Within PBEsol, Bi2MgO6 (P42/mnm) is found to have an average volume per atom of 12.8 A^3/atom.
FMg6NSiSn (F-43m) (-0.8% uniaxial strain along [111]) was studied in HSE06, where its average volume per atom equals 16.3 A^3/atom.
C4Nb4Ti (I4/m) (+2% uniaxial strain along [110]) was studied in PBEsol, where its average volume per atom equals 12.1 A^3/atom.
F6HfMn (Fm-3m) was studied in AM05, where its average volume per atom equals 17.3 A^3/atom.
As measured, La2Ni3Si2 (P21/c) has a volume of 18.65 Å³/atom (293 K, diffraction). La2Ni3Si2 (C2/m) was studied in r2SCAN, where its average volume per atom equals 17.9 A^3/atom.
InMoS2 (P63/mmc) was studied in r²SCAN+rVV10, where its average volume per atom equals 19.9 A^3/atom.
Na2Ti2Bi2O (I4/mmm) was studied in r2SCAN, where its average volume per atom equals 21.3 A^3/atom.
Within r2SCAN, CoPtPd2 (Pmmm) is found to have an average volume per atom of 14.3 A^3/atom.